First-principles data

r²SCAN predicts that Zn$_3$Al$_2$ intermetallic (Fddd) has a convex hull distance ΔE$_{hull}$ of 65 meV/atom, a cohesive energy of 2.25 eV atom⁻¹, a density of states at the Fermi level of 0.25 per eV per atom, an unrenormalized Sommerfeld coefficient γ$_0$ of 2.95 mJ/(mol K²) and a density ρ of 5.37 g cm⁻³. r²SCAN gives GaAl3N4 (Pm) a C$_v$(50 K) of 5.6 J/(mol K), a C$_v$(100 K) of 29.6 J/(mol K), a C$_v$(200 K) of 83.2 J/(mol K), a C$_v$(298 K) of 124.0 J/(mol K), a C$_v$(600 K) of 174.4 J/(mol K) and a C$_v$(1000 K) of 189.6 J/(mol K). r²SCAN gives Sc$_6$Te$_3$SeS$_2$ (C2/m) a convex hull distance ΔE$_{hull}$ of 51 meV/atom, a cohesive energy of 4.94 eV atom⁻¹, a density of states at the Fermi level of 0.39 per eV per atom, an unrenormalized Sommerfeld coefficient γ$_0$ of 11.0 mJ/(mol K²), a density ρ of 5.05 g cm⁻³ and a heat of formation with spin-orbit effects included of -1.654 eV atom⁻¹. r2SCAN+rVV10 predicts that the cobalt titanium telluride CoTi$_4$Te$_8$ (C2/m) has a convex hull distance ΔE$_{hull}$ of 28 meV/atom, a cohesive energy of 4.18 eV atom⁻¹, a density of states at the Fermi level of 0.47 per eV per atom, an unrenormalized Sommerfeld coefficient γ$_0$ of 14.3 mJ/(mol K²), a density ρ of 6.55 g cm⁻³ and a heat of formation with spin-orbit effects included of -0.734 eV atom⁻¹. r²SCAN gives CrNi$_6$Pt$_2$ intermetallic (C2/m) a convex hull distance ΔE$_{hull}$ of 66 meV/atom, a cohesive energy of 4.83 eV atom⁻¹, a density of states at the Fermi level of 0.94 per eV per atom, an unrenormalized Sommerfeld coefficient γ$_0$ of 19.89 mJ/(mol K²), a density ρ of 12.21 g cm⁻³ and a heat of formation with spin-orbit effects included of -0.078 eV atom⁻¹. r²SCAN gives Ni6IrPt (P4/mmm) a convex hull distance ΔE$_{hull}$ of 21 meV/atom, a cohesive energy of 5.12 eV atom⁻¹, a density of states at the Fermi level of 1.30 per eV per atom, an unrenormalized Sommerfeld coefficient γ$_0$ of 24.48 mJ/(mol K²), a density ρ of 13.04 g cm⁻³ and a heat of formation with spin-orbit effects included of -0.031 eV atom⁻¹. PBEsol predicts that PdCuSc$_2$ intermetallic (Fm$\bar{3}$m) has a minimum optical phonon frequency ω$_{min}$ at the Γ point (imaginary modes negative) of 80.05 cm^-1, a coefficient of linear expansion at room temperature averaged over the three principal axes of 13.41 10⁻⁶/K, a thermodynamic Grüneisen parameter γ$_{th}$ at room temperature of 1.889, a C$_p$ at room temperature of 99.64 J/(mol K) and an absolute entropy at 298.15 K of 155.28 J/(mol K). r²SCAN gives NiAu3 (P4/mmm) a convex hull distance ΔE$_{hull}$ of 54 meV/atom, a cohesive energy of 3.68 eV atom⁻¹, a density of states at the Fermi level of 0.20 per eV per atom, an unrenormalized Sommerfeld coefficient γ$_0$ of 1.88 mJ/(mol K²), a density ρ of 17.16 g cm⁻³ and a heat of formation with spin-orbit effects included of 0.043 eV atom⁻¹. r²SCAN predicts that Ca3Ce2PaP6 (C2/m) has a convex hull distance ΔE$_{hull}$ of 2 meV/atom, a cohesive energy of 4.95 eV atom⁻¹, a density of states at the Fermi level of 0.87 per eV per atom, an unrenormalized Sommerfeld coefficient γ$_0$ of 24.5 mJ/(mol K²), a density ρ of 4.57 g cm⁻³ and a heat of formation with spin-orbit effects included of -1.553 eV atom⁻¹. In the lab, KH2PO4 (I-42d) shows a standard entropy of 134.9 J/(mol K) (298.15 K, National Bureau of Standards evaluation of calorimetric data). r²SCAN predicts that ferroelectric KDP (monopotassium phosphate) (KH2PO4) has a 50 K vibrational entropy of 12.8 J/(mol K), a 100 K vibrational entropy of 40.0 J/(mol K), a 200 K vibrational entropy of 88.8 J/(mol K), a 298 K vibrational entropy of 128.0 J/(mol K), a 600 K vibrational entropy of 219.2 J/(mol K) and a 1000 K vibrational entropy of 303.2 J/(mol K). r²SCAN gives Ca$_2$InGa$_2$ intermetallic (C2/m) a convex hull distance ΔE$_{hull}$ of 47 meV/atom, a cohesive energy of 3.00 eV atom⁻¹, a density of states at the Fermi level of 0.36 per eV per atom, an unrenormalized Sommerfeld coefficient γ$_0$ of 4.25 mJ/(mol K²) and a density ρ of 4.46 g cm⁻³. PBEsol+DMFT gives MgZrCo$_2$ intermetallic (Fm$\bar{3}$m) an electronic specific-heat coefficient γ of 4.164 mJ/(mol K²). r²SCAN gives Ba2ZnAl7 (P-4m2) a convex hull distance ΔE$_{hull}$ of 10 meV/atom, a cohesive energy of 3.34 eV atom⁻¹, a density of states at the Fermi level of 0.25 per eV per atom, an unrenormalized Sommerfeld coefficient γ$_0$ of 6.0 mJ/(mol K²) and a density ρ of 3.76 g cm⁻³. r²SCAN predicts that the sodium neptunium hafnium sulfide Na$_2$NpHfS$_4$ (P2/m) has a convex hull distance ΔE$_{hull}$ of 59 meV/atom, a cohesive energy of 4.85 eV atom⁻¹, a density of states at the Fermi level of 0.33 per eV per atom, an unrenormalized Sommerfeld coefficient γ$_0$ of 6.24 mJ/(mol K²), a density ρ of 5.68 g cm⁻³ and a heat of formation with spin-orbit effects included of -1.738 eV atom⁻¹. r²SCAN gives Hf$_3$Ni$_2$Ru intermetallic (P4/mmm) a convex hull distance ΔE$_{hull}$ of 90 meV/atom, a cohesive energy of 6.31 eV atom⁻¹, a density of states at the Fermi level of 0.64 per eV per atom, an unrenormalized Sommerfeld coefficient γ$_0$ of 9.00 mJ/(mol K²), a density ρ of 12.89 g cm⁻³ and a heat of formation with spin-orbit effects included of -0.541 eV atom⁻¹. r²SCAN gives Sc$_5$MgCu$_4$ intermetallic (P4/mmm) a convex hull distance ΔE$_{hull}$ of 4 meV/atom, a cohesive energy of 3.97 eV atom⁻¹, a density of states at the Fermi level of 0.65 per eV per atom, an unrenormalized Sommerfeld coefficient γ$_0$ of 15.4 mJ/(mol K²) and a density ρ of 4.57 g cm⁻³.